Calculated properties

LaLuS₂ (space group R3m) by DFT-r2SCAN => intrinsic resistivity at 300 K 35 μΩ cm
Y3GaN (space group Pm-3m) by DFT-r2SCAN => intrinsic resistivity at 300 K 27 μΩ cm
RhIr₂ (space group P3̄m1) by DFT-PBEsol => intrinsic resistivity at 300 K 5 μΩ cm
CaSn (space group Cmcm) by PBEsol with spin–orbit coupling => intrinsic resistivity at 300 K 41 μΩ cm
MoRh₂Al (space group P4/mmm) by DFT-PBEsol => intrinsic resistivity at 300 K 9 μΩ cm
LaCo₂B₂ (space group Fddd), constrained to the YCo₂B₂ lattice by DFT-r2SCAN => intrinsic resistivity at 300 K 30 μΩ cm; vs lab value: unstrained LaCo2B2 (I4/mmm): resistivity 70 μΩ cm (polycrystal, 300 K, DC four-probe)
Mg₂TaAlB₈ (space group P6/mmm) by DFT-PBEsol => intrinsic resistivity at 300 K 10 μΩ cm
Ir₂Ni (space group Immm) by DFT-r2SCAN => intrinsic resistivity at 300 K 11 μΩ cm